Calculated properties

| Crystal | Symmetry | System | expt. | Functional | V/N [Å3/atom] |
|---|---|---|---|---|---|
| Sc$_{2}$Se | P-3m1 | - | - | r2SCAN+rVV10 | 22.6 |
| Ca$_{4}$MgCdPd$_{4}$ | C2/m | - | - | r2SCAN+D3(BJ) | 22.1 |
| C$_{9}$H$_{13}$CuN$_{4}$S$_{4}$ | P-1 | - | - | r2SCAN+rVV10 | 10.8 |
| body-centered cubic Li | - | -2.4% strain applied along the [001] axis | unstrained Li (Im-3m): volume 21.61 Å³/atom (293 K, diffraction) | PET-OMAD-S (machine-learned potential) | 20.2 |